| Crystal | Space group | Case | Method | Remark | Result | lab value |
|---|---|---|---|---|---|---|
| BaCu(SeO<sub>4</sub>)<sub>2</sub> | P-1 | - | r2SCAN and HSE06 | - | electronic permittivity 3.11; ionic permittivity 5.45; refractive index 1.76; birefringence 0.100; reflectance below the gap 0.076; electronic polarisability 16.4 Å³ per formula unit | - |
| V3FeRh4 | Pmc21 | - | DFT (r2SCAN) | - | states at the Fermi level 0.48 per eV per atom | - |
| Ga<sub>3</sub>AlN<sub>2</sub>P<sub>2</sub> | Cm | - | DFT-PBEsol | - | lowest optical phonon at the zone centre (negative if imaginary) 77.99 cm⁻¹ | - |
| TiO<sub>2</sub> | P6<sub>2</sub>22 | started as P6222 | DFT-PBEsol | - | volume 19.7 Å³/atom | TiO2 (P42/mnm): volume = 10.41 Å³/atom (diffraction) |
| Rb<sub>2</sub>Ce<sub>3</sub>O<sub>6</sub> | C2/m | - | r2SCAN+U | - | net moment 0.18 μB/atom | - |
| KBiTe<sub>2</sub>O<sub>8</sub> | C2/c | - | DFT (r2SCAN) | - | nearest neighbours (Te–O) 1.86 Å; nearest neighbours (Bi–O) 2.18 Å; nearest neighbours (K–O) 2.84 Å | - |
| Ba<sub>2</sub>InO<sub>3</sub>Br | P4/nmm | - | DFT (r2SCAN) | - | bulk over shear modulus 1.72; longitudinal sound speed 4.06 km/s; transverse sound speed 2.32 km/s; mean sound speed 2.58 km/s; Debye temperature 282 K; minimum lattice thermal conductivity 0.65 W/(m K) | - |
| La<sub>3</sub>Ag<sub>2</sub>In | P-3m1 | - | DFT (r2SCAN) | - | bulk modulus 51 GPa | - |
| PuCo<sub>3</sub>C | Pm-3m | - | DFT-PBEsol | - | density 12.41 g/cm³; mean distance to the nearest neighbour 2.095 Å; lattice constant a 3.869 Å; mean distance from the Co site to its 2 nearest neighbours 1.935 Å | - |
| Mn<sub>4</sub>PAs<sub>3</sub> | Pm | +1.2% uniaxial strain along [001] | PBEsol+DMFT | - | largest lasting moment of a d shell in the paramagnet 1.470 μB; largest instantaneous moment of a d shell 2.338 μB; mass enhancement of the quasiparticles 2.971 | - |
| CsNaBr2 | R-3m | at 3 GPa | PET-OMAD-S+D3(BJ) (machine-learned potential) | - | volume 28.9 Å³/atom | - |
| Mg2Ge2AsP3 | C2 | - | PET-OMAD-S (machine-learned potential) | - | volume 22.6 Å³/atom | - |
| ScTi<sub>5</sub>N<sub>3</sub> | C2/m | - | DFT (r2SCAN) | - | density 4.60 g/cm³; energy above competing phases 43 meV/atom; cohesive energy 6.06 eV/atom; states at Fermi level 0.39 per eV per atom | - |
| MgCdSe<sub>2</sub> | P-4m2 | - | r2SCAN+rVV10 shifted to the HSE06 gap | - | theoretical onset above band gap 0.04 eV; onset of direct absorption at 10 per μm 3.68 eV; direct absorption at 589 nm 0.00 per μm; efficiency of an ideal solar cell 0.5 μm thick by direct absorption 11.6 % | - |
| LaMgAg | P-62m | (11-21) slab, 2 Ag termination above 2 La | DFT (r2SCAN) | - | work function 3.14 eV | - |
| La<sub>6</sub>FeSn<sub>2</sub>S<sub>14</sub> | P3 | - | DFT (r2SCAN) | - | elastic constant (C11) 88.3 GPa; elastic constant (C12) 48.3 GPa; elastic constant (C13) 47.8 GPa; elastic constant (C33) 68.5 GPa; elastic constant (C44) 34.5 GPa; elastic constant (C14) 2.1 GPa | - |
| Tl<sub>2</sub>In<sub>3</sub>I<sub>5</sub> | C2/m | - | r2SCAN+rVV10 | - | elastic constant (C44) 5.6 GPa; elastic constant (C55) 10.7 GPa; elastic constant (C66) 18.1 GPa; elastic constant (C15) -3.4 GPa; elastic constant (C25) -7.6 GPa; elastic constant (C35) 11.1 GPa | - |
| NaYTe<sub>4</sub>O<sub>10</sub> | P4<sub>2</sub>/nbc | - | LAK | - | energy of formation -1.75 eV/atom | - |
| KLiGa<sub>2</sub>Br<sub>8</sub> | R-3 | - | r2SCAN+rVV10 | - | electron density of states mass 0.50 m_e; effective density of conduction states at 300 K 8.7e+18 per cm³; distance to the next conduction band 0.39 eV; hole mass 5.6 m_e; hole density of states mass 15 m_e; effective density of valence states at 300 K 1.4e+21 per cm³ | - |
| TeSe<sub>2</sub> | P1 | - | r2SCAN+rVV10 | - | bulk over shear modulus 1.84; longitudinal sound speed 2.61 km/s; transverse sound speed 1.47 km/s; mean sound speed 1.63 km/s; Debye temperature 158 K; minimum lattice thermal conductivity 0.33 W/(m K) | - |
| Cu<sub>2</sub>CdSnTe<sub>4</sub>(001) covered by Rh(100) | - | - | r2SCAN+rVV10 | - | shortest distance across 2.55 Å; interface dipole 0.44 eV | - |
| amorphous Ta<sub>0.35</sub>La<sub>0.34</sub>Hf<sub>0.31</sub>O<sub>2</sub> | - | - | r2SCAN+rVV10 | a learned potential made the glass | harmonic heat capacity (500 K) 0.340 J/(g K); harmonic heat capacity (600 K) 0.351 J/(g K) | - |
| fluorite CeO<sub>2</sub> | - | vacant O site (Va<sub>O</sub>) | r2SCAN with HSE06 band edges | further charges may be stable | zero phonon line (hole capture at charge +1) 2.98 eV; relaxation energy (hole capture at charge +1) 0.55 eV; mean phonon energy (hole capture at charge +1) 63 meV; lower bound on the Huang Rhys factor (hole capture at charge +1) 8.7; classical barrier to nonradiative capture (hole capture at charge +1) 2.70 eV; emission peak if radiative (hole capture at charge +1) 2.43 eV | - |
| Pt<sub>2</sub>RhIn | I4/mmm | - | DFT (r2SCAN) | - | interband ε2 (0.5 eV) 44; interband ε2 (0.75 eV) 38; interband ε2 (1 eV) 32; interband ε2 (1.25 eV) 32; interband ε2 (1.5 eV) 33; interband ε2 (2 eV) 23 | - |
| TiPdIn | Cmcm | - | DFT (r2SCAN) | doubtful: two programs disagree under PBEsol | net moment 0.23 μB/atom | - |
| Rb<sub>2</sub>TiCl<sub>4</sub> | I4/mmm | - | r2SCAN+U+rVV10 | - | energy above hull 4 meV/atom; density 2.93 g/cm³ | - |
| Ni9SiSb2 | P4/mmm | - | DFT (r2SCAN) | - | plasma frequency 3.22 eV; rms Fermi velocity 2.75 ×10⁵ m/s; resistivity times mean free path 14.2 ×10⁻¹⁶ Ω m²; lowest plasma frequency 2.77 eV; highest plasma frequency 3.42 eV; resistivity times mean free path along best axis 12.2 ×10⁻¹⁶ Ω m² | - |
| NiP/3C-SiC(001) Schottky contact | - | - | r2SCAN with HSE06 band edges | this method failed its lab check | electron barrier 0.29 eV; hole barrier 1.93 eV | - |
| Sr(NO3)2 | Pa-3 | - | B3LYP | - | static permittivity 6.5 | static permittivity = 5.33 (292 K, at 200 kHz) |
| TiV2PtN | P4/mmm | - | DFT (r2SCAN) | - | net moment 0.00 μB/atom | - |
| Th<sub>2</sub>N<sub>2</sub>Se | P-3m1 | at 300 K | DFT (r2SCAN) | - | cubic forces at classical thermal displacements percent of harmonic 12; four phonon percent of heat carrying phonons scattering 6; tunnelling percent of conductivity 0.00 | - |
| TaRhP | Pnma | - | DFT (r2SCAN) | - | volume 14.1 Å³/atom | - |